At the HSE06 + spin-orbit coupling level, electrons in Zn3Ti2O7 [Cmc21] shows a 600 K Seebeck coefficient when doped to 1e+18 carriers per cubic centimeter of -798 uV/K, a 600 K Seebeck coefficient when doped to 1e+19 carriers per cubic centimeter of -600 uV/K, a 600 K Seebeck coefficient when doped to 1e+20 carriers per cubic centimeter of -403 uV/K and a 600 K Seebeck coefficient when doped to 1e+21 carriers per cubic centimeter of -217 uV/K. When Ti2N (P42/mnm) is measured, the formation enthalpy is -1.373 eV/atom (handbook value quoted as experimental). At the PBEsol level, anti-rutile Ti$_2$N shows an E$_f$ of -1.46 eV/atom. At the r2SCAN level, monoclinic Ac$_2$P$_3$N$_7$ [C2/c] shows a number of electrons in occupied 6d states per Ac atom of 1.2, an occupied Ac 6d band center relative to the valence band maximum of -2.81 eV, a number of electrons in occupied 5f states per Ac atom of 0.4, an occupied Ac 5f band center relative to the valence band maximum of -2.43 eV, a number of electrons in occupied 3p states per P atom of 1.4 and an occupied P 3p band center relative to the valence band maximum of -6.28 eV. At the r2SCAN level, tetragonal LaMgAgSn$_2$ [I$\bar{4}$m2] shows a density of states at the Fermi level with spin-orbit coupling of 0.60 per eV per atom. At the r2SCAN+rVV10 level, Sr2SnS3 [Immm] shows an electron m* (∥ b) of 0.079 mₑ, an effective mass of electrons along the crystallographic a axis of 1.8 mₑ and an electron effective mass along [001] of 6.6 mₑ. According to r2SCAN, a-Zr$_{0.57}$Ti$_{0.43}$O$_2$ (remark: a learned potential made the glass) has a static k value of 31.669. At the G₀W₀@r2SCAN level, cubic InGa$_3$ [Pm$\bar{3}$m] shows a τ$_e$ at 2 eV (G₀W₀) of 14.9 fs, an inelastic mean free path of electrons at 2 eV from one-shot GW of 24.3 nm, an inelastic mean free path of electrons at 5 eV from one-shot GW of 4.4 nm, a hot-hole lifetime at 2 eV (G0W0) of 10.9 fs and a G0W0 hole inelastic mean free path at 2 eV of 15.6 nm. According to HSE06 + spin-orbit coupling, free carriers (electrons) in monoclinic NaSCN·2H$_2$O [C2/c] has a 600 K Seebeck coefficient when doped to 1e+18 carriers per cubic centimeter of -543 uV/K, a 600 K Seebeck coefficient when doped to 1e+19 carriers per cubic centimeter of -347 uV/K, a 600 K Seebeck coefficient when doped to 1e+20 carriers per cubic centimeter of -169 uV/K and a 600 K Seebeck coefficient when doped to 1e+21 carriers per cubic centimeter of -74 uV/K.